AsCuSr (P6_3/mmc, #194) was studied in r2SCAN + SOC (remark: The undoped crystal's own electrons and holes change the coefficient by 10 μV/K or more up to 10¹⁹ per cm³ at 300 K, up to 10¹⁹ at 600 K and up to 10²⁰ at 900 K, and the second set's often at heavier doping and lower temperature too. Those values hang on the gap, and on giving electrons and holes the same relaxation time. r2SCAN usually makes a gap too narrow. HSE06 gives these bands a gap of 0.49 eV), where its undoped Seebeck coefficient (a, 300 K) equals 60 μV/K, its undoped Seebeck coefficient (a, 600 K) equals 64 μV/K, its undoped Seebeck coefficient (a, 900 K) equals 62 μV/K and its undoped Seebeck coefficient (c, 300 K) equals 52 μV/K.
GaGeSe5Sr2 (Cmc2_1, #36) was studied in r2SCAN+rVV10, where its magnetisation equals 0.014 T and its spin polarisation at Fermi level equals -8 %.
Within HSE06, the Ga_In–Va_In pair in bixbyite indium oxide (remark: Ga_In–v_In(+2) can rearrange into a lower defect; the host may rearrange around Ga_In–v_In(+2); shallow levels aren't counted) is found to have a highest stable charge of 2 e.
AlNi4Sc5 (P4/mmm, #123) was studied in r²SCAN, where its energy of formation equals -0.47 eV per atom.
ScSe4Sr2Y (P2/m, #10) was studied in r2SCAN+rVV10, where its nearest neighbours (Sc–Se) equals 2.81 Å, its nearest neighbours (Y–Se) equals 2.87 Å and its nearest neighbours (Sr–Se) equals 3.02 Å.
Within r2SCAN+rVV10 shifted to the HSE06 gap, AgRb3S2 (R-3c, #167) is found to have a refractive index at 589 nm (across c) of 1.87 and a refractive index at 589 nm (along c) of 2.09.
Within r²SCAN, Co5Pt (P4/mmm, #123) is found to have an electrons per atom (filled shells, Co 3d) of 7.7, a band centre from the Fermi level (filled shells, Co 3d) of -2.95 eV, an electrons per atom (filled shells, Pt 5d) of 9.0 and a band centre from the Fermi level (filled shells, Pt 5d) of -4.02 eV.
lanthanum oxytelluride (I4/mmm, #139) was studied in r²SCAN, where its highest phonon frequency equals 522 cm-1, its highest longitudinal phonon frequency at gamma equals 522 cm-1, its mean phonon frequency equals 214 cm-1, its Debye temperature of the mean phonon frequency equals 411 K, its widest phonon gap equals 66 cm-1 and its zero point energy equals 39.9 meV/atom.
Within r2SCAN+rVV10, AlSe4Te (P2/m, #10) is found to have a bulk modulus of 34 GPa.
Ag2MoTa4W (Amm2, #38) was studied in PBEsol, where its resistivity at 300 K equals 50.9 μΩ cm.
H_i in Bi12O20Sn (I23, #197) was studied in r2SCAN with HSE06 band edges, where its transition level above valence band (+1/-1) equals 2.91 eV and its transition level below conduction band (+1/-1) equals 0.61 eV.
Hole carriers in B2Ir6Sn5 (P-62m, #189) was studied in HSE06 + SOC, where its highest power factor over relaxation time (300 K) equals 1.4 ×10¹⁰ W/(m K² s), its highest power factor over relaxation time (600 K) equals 2.7 ×10¹⁰ W/(m K² s) and its highest power factor over relaxation time (900 K) equals 3.7 ×10¹⁰ W/(m K² s).
Within HSE12, a ScZr8(10-10) slab (P6/mmm, #191) (14.9 Å film) is found to have a density of states within about 0.2 eV of the Fermi level of 0.765 states/eV per atom.
the AlSb(110) [F-43m]/CuAlTe2(110) [I-42d] interface, lattice match 2 was studied in r2SCAN+rVV10 with dielectric-dependent hybrid r2SCAN band edges (remark: this method missed its lab check), where its valence offset (film less substrate) equals 0.31 eV and its conduction offset (film less substrate) equals -0.25 eV.
Hf on Nb's site in K3NbSe4 (Pnma) (in the growth that favours it most) was studied in r2SCAN+rVV10 with HSE06 band edges (remark: further charges may be stable), where its formation energy with Fermi level in mid gap equals 0.24 eV.
AgCa2Sr8 (Immm, #71) was studied in r²SCAN, where its plasma frequency equals 1.58 eV, its rms Fermi velocity equals 2.55 ×10⁵ m/s, its resistivity times mean free path equals 56.6 ×10⁻¹⁶ Ω m², its lowest plasma frequency equals 1.15 eV, its highest plasma frequency equals 1.92 eV and its resistivity times mean free path along best axis equals 41.0 ×10⁻¹⁶ Ω m².
titanite-type AlCaFO4Si was studied in a hybrid's calculation of manganese's light (HSE06 ΔSCF on r2SCAN+U's structure, scaled to measurement), where its energy of Mn²⁺'s emission equals 2 eV.
Within PBEsol, with HSE06's band energies, BeCd3S4 (I-42m, #121) is found to have an acoustic phonons' share of the electrons' resistance, to the nearest 5% of 0.00 %, a momentum relaxation time of electrons of 40 fs, an electron mobility from full matrix elements, along the best axis of 320 cm²/(V s), a size of the Seebeck coefficient with 10¹⁸ electrons per cm³, by that model of 260 μV/K, an electrons' density-of-states mass on HSE06's bands of 0.21 mₑ and an electron mobility in the basal plane, where the crystal is tetragonal, trigonal or hexagonal of 320 cm²/(V s).
InNZr2 MAX phase (at 300 K) was studied in r²SCAN, where its frequency below which heat is carried (50%) equals 100 cm-1 and its frequency below which heat is carried (90%) equals 181 cm-1.
Mo migration by the interstitial mechanism in SnO2 (rutile, charge +3, unpaired electrons: 3) was studied in RPA+ on HSE06's orbitals (remark: At the lowest form or the saddle a carrier is only weakly bound, and spreads over much of the supercell; If the spin changes on the way, to 1 unpaired electrons, the barrier in r2SCAN could be as low as 1.38 eV; If the spin changes on the way, to 1 unpaired electrons, the barrier in HSE06 could be as low as 1.51 eV; HSE06's own value at that k-point differs by 0.45 eV from that with the cell's usual sampling, so the defect's levels disperse or its state differs; The program warned of gap_may_close; this method missed its lab check), where its migration barrier (along [1 0 0]) equals 1.82 eV.
amorphous Si:H (68 at.% Si and 32 at.% H, 1.842 g/cm3) was studied in r2SCAN+rVV10 (remark: a learned potential made the glass; the alloy has partly unmixed), where its Cahill-Pohl minimum thermal conductivity at 300 K equals 0.95 W/(m K), its Cahill-Pohl minimum thermal conductivity at high temperature equals 1.1 W/(m K), its longitudinal speed of sound equals 6.04 km/s and its transverse speed of sound equals 3.55 km/s.
Within r2SCAN+rVV10, In2Ge3Br8 (C2/m) is found to have an energy above hull of 175 meV/atom, a cohesive energy of 2.83 eV/atom and a density of 4.23 g/cm³.
sodium aluminum tungstate (P-3m1, #164) was studied in PBEsol0, where its theoretical band gap equals 6.93 eV.
Within r²SCAN, CeHfLi2Se4 (P2/m, #10) is found to have a theoretical band gap of 0.00 eV.